Simulation summary

Within r²SCAN+rVV10, HgBr [I4/mmm, No. 139] is found to have a ΔE_hull of 0.0 meV/atom, a cohesive energy (E_coh) of 1.60 eV atom⁻¹, a calculated density of 7.80 g cm⁻³ and a SOC-corrected formation energy of -0.484 eV atom⁻¹. Measurements on it find a density of 7.51 g/cm³ and a formation enthalpy of -206.9 kJ/mol for Hg2Br2 (compiled standard thermodynamic table).
Within r²SCAN, Li2EuSiO4 [P3121] is found to have an rms displacement of O along c at 298 K of 0.083 angstrom and a u_rms of O perpendicular to c at 298 K of 0.082 angstrom.
Within GGA-PBEsol, ScTaN2 [R3m, No. 160] is found to have a mean atomic volume of 11 Å³/atom.
Within PBE0, the C–vacancy complex (C_Si–v_O) in alpha-quartz SiO2 [P3221, No. 154] is found to have a (2-/-) double acceptor level above the valence band of 7.97 eV.
Within LDA, ZrNbAlC [P63mc, No. 186] is found to have a mean density of states in a window of roughly ±0.2 eV centred on EF of 0.321 states/eV per atom.
Within r²SCAN, Y2RuB10 [Pbam, No. 55] is found to have a mean Bader effective charge QB of Y of 1.96 e, a mean Bader effective charge QB of Ru of -0.34 e and a mean Bader effective charge QB of B of -0.36 e.
NaInBr4 [P212121, No. 19] was studied in r²SCAN+rVV10 and r²SCAN, where its dimensionless Fröhlich coupling strength for electrons equals 3.27, its electron polaron stabilization energy equals 56 meV, its effective mass of the electron polaron equals 0.89 mₑ and its average LO phonon energy equals 16 meV.
Within r²SCAN+rVV10, the TiSi (110) (Pnma)/InP (110) (F-43m) interface is found to have a shortest interfacial contact distance of 2.25 angstrom and an interface dipole of -0.367 eV.
Within r²SCAN and r²SCAN+rVV10, Ba3LaBiS6 [R-3c, No. 167] is found to have a high-frequency relative permittivity of 5.90, an ionic dielectric constant ε_ion of 13.5, a n of 2.43, a birefringence magnitude of 0.189, a reflectance in the transparent region below the gap of 0.174 and an electronic polarizability of 46.7 Å³ per formula unit.
Within r²SCAN, BaAg2Au9 [R-3m] is found to have a 5p orbital population per Ba atom (occupied states) of 6.0, a barium 5p band centre (filled states only, Fermi level at zero) of -13.77 eV, a 4d orbital population per Ag atom (occupied states) of 9.9, a silver 4d band centre (filled states only, Fermi level at zero) of -4.14 eV, a 5d orbital population per Au atom (occupied states) of 9.8 and a gold 5d band centre (filled states only, Fermi level at zero) of -4.51 eV.
Conduction-band electrons in LiBiPd2O4 [P4/nmm, No. 129] was studied in r²SCAN+SOC (remark: The undoped crystal's own electrons and holes change the coefficient by 10 μV/K or more up to 10¹⁸ per cm³ at 600 K and up to 10¹⁹ at 900 K, and the second set's often at heavier doping and lower temperature too. Those values hang on the gap, and on giving electrons and holes the same relaxation time. r2SCAN usually makes a gap too narrow. HSE06 gives these bands a gap of 1.66 eV), where its 600 K Seebeck coefficient when doped to 1e+18 carriers per cubic centimeter equals -527 μV/K, its 600 K Seebeck coefficient when doped to 1e+19 carriers per cubic centimeter equals -359 μV/K, its 600 K Seebeck coefficient when doped to 1e+20 carriers per cubic centimeter equals -175 μV/K and its 600 K Seebeck coefficient when doped to 1e+21 carriers per cubic centimeter equals -57 μV/K.
Within r²SCAN with HSE06 band edges, a missing Ga atom (v_Ga) in CdGaPS [R3m, No. 160] (under the most favorable growth conditions for the defect) is found to have a formation energy at the VBM for charge state +3 of 1.00 eV, a formation energy at the VBM for charge state +2 of 1.88 eV, a formation energy at the VBM for charge state +1 of 2.06 eV, a formation energy at the VBM for charge state 0 of 3.48 eV, a formation energy at the VBM for charge state -1 of 4.74 eV and a formation energy at the VBM for charge state -2 of 5.81 eV.
C8H15NO2 [P-1, No. 2] was studied in r²SCAN+rVV10, where its elastic constant C24 equals 2.1 GPa, its elastic constant C25 equals 0.5 GPa, its elastic constant C26 equals -1.2 GPa, its elastic constant C34 equals 2.3 GPa, its elastic constant C35 equals 2.9 GPa and its elastic constant C36 equals -0.7 GPa.
SnPtSe4 [Imma, No. 74] was studied in HSE06, where its calculated energy band gap equals 1.0 eV.
Within r²SCAN, YCu3Au2 [P6/mmm, No. 191] is found to have a Vzz(Y) of 12.5 ×10²¹ V/m², an Y quadrupolar asymmetry parameter ηQ of 0.00, a Vzz(Cu) of 5.53 ×10²¹ V/m², a Cu quadrupolar asymmetry parameter ηQ of 0.22, a magnitude of CQ(Cu) of 29.4 MHz and a highest nuclear quadrupole resonance frequency of copper of 14.8 MHz.
P4/mmm CoPt(001) on Cmc21 SrBi2Ta2O9(100) was studied in r²SCAN+rVV10, where its shortest interfacial contact distance equals 1.92 angstrom and its interface dipole equals -1.28 eV.
Rb3SmP2S8 [P21] was studied in r²SCAN+rVV10, where its hole effective mass along the b axis equals 0.64 mₑ and its hole effective mass at 4° from the c axis equals 4.3 mₑ.
MgSnF4 [P-1, No. 2] was studied in r²SCAN, where its calculated minimum direct band gap with spin-orbit coupling equals 4.17 eV.
A (0001)-oriented surface of Ba6Pd2Ag [P-31m, No. 162] (top layer half a plane of Ag, then 3 Ba) was studied in r²SCAN, where its γ_surf equals 0.3 J m⁻².
Within r²SCAN+U+rVV10, V2OCl4 [P42/mmc, No. 131] is found to have a calculated density of 2.79 g cm⁻³ and an energy relative to competing phases of 27 meV/atom.
LiCuF5 [C2/c, No. 15] was studied in r²SCAN, where its Vzz(Li) equals -0.029 ×10²¹ V/m², its Li quadrupolar asymmetry parameter ηQ equals 0.72, its magnitude of CQ(Li) equals 0.028 MHz, its highest nuclear quadrupole resonance frequency of lithium equals 0.015 MHz, its Vzz(Cu) equals -7.96 ×10²¹ V/m² and its Cu quadrupolar asymmetry parameter ηQ equals 0.03.
Within GW (G0W0 from r²SCAN), ordered Ga0.625Al0.375Te0.375Se0.625 [P3m1, No. 156] (pressure: 0.5 GPa) is found to have a calculated smallest valence-to-conduction band gap at the same k-point of 1.700 eV.
delafossite PdCoO2 was studied in GGA-PBEsol, where its lowest zone-center optical phonon frequency (negative if imaginary) equals 161.1 cm-1.
Within r²SCAN+U, 1T-Li2MnO2 is found to have a separation of the two highest valence bands in the VBM spin channel of 0.00 eV.
The Be–Be complex (Be_B–Be_B) in h-BN [P63/mmc, No. 194] was studied in r²SCAN, where its pairing energy (energy released on pairing) for Be_B⁰ + Be_B⁰ -> (Be_B-Be_B)⁰ equals 0.35 eV, its pairing energy (energy released on pairing) for Be_B⁻ + Be_B⁰ -> (Be_B-Be_B)⁻ equals 0.19 eV and its pairing energy (energy released on pairing) for Be_B⁻ + Be_B⁻ -> (Be_B-Be_B)²⁻ equals -1.24 eV.
A (110)-oriented surface of Rb3Au7 [Cmmm, No. 65] (a different cut) was studied in r²SCAN, where its γ_surf equals 0.4 J m⁻².
EuAuAs [P63/mmc, No. 194] was studied in r²SCAN, where its modulus of rigidity equals 34.0 GPa, its E equals 87.3 GPa, its Poisson's ratio ν equals 0.28, its calculated density equals 9.92 g cm⁻³, its incompressibility K equals 62.6 GPa and its universal anisotropy factor AU equals 0.36.
Within HSE06, Cd4MnSeTe4 [R3m] (remark: not the ground state) is found to have a largest on-site spin moment of 4.674 μ_B.
Within r²SCAN, Sc2AuSi3 [Fmmm, No. 69] is found to have an elastic constant C44 of 65.4 GPa, an elastic constant C55 of 48.4 GPa and an elastic constant C66 of 39.1 GPa.
Ti3O5(SeO3) [P1] was studied in r²SCAN, where its effective electron mass at 12° to the [1−1−1] direction equals 1.4 mₑ, its effective electron mass at 5° to the [1−11] direction equals 2.5 mₑ and its effective electron mass at 18° to the [110] direction equals 3.9 mₑ.
CrW3S8 [P-6m2, No. 187] was studied in r²SCAN+rVV10, where its DOS at the Fermi level (SOC included) equals 0.08 per eV per atom and its cohesive energy Ec including the spin-orbit interaction equals 5.20 eV atom⁻¹.
Within r²SCAN+rVV10, non-crystalline 51ZrO2-39TiO2-10HfO2 (mol%) (remark: a learned potential made the glass) is found to have a Cahill-Watson-Pohl minimum thermal conductivity at T = 300 K of 1.1 W/(m K), a high-temperature limit of the Cahill-Pohl minimum thermal conductivity of 1.3 W/(m K), a longitudinal wave velocity of 6.07 km s⁻¹ and a vT of 3.19 km s⁻¹.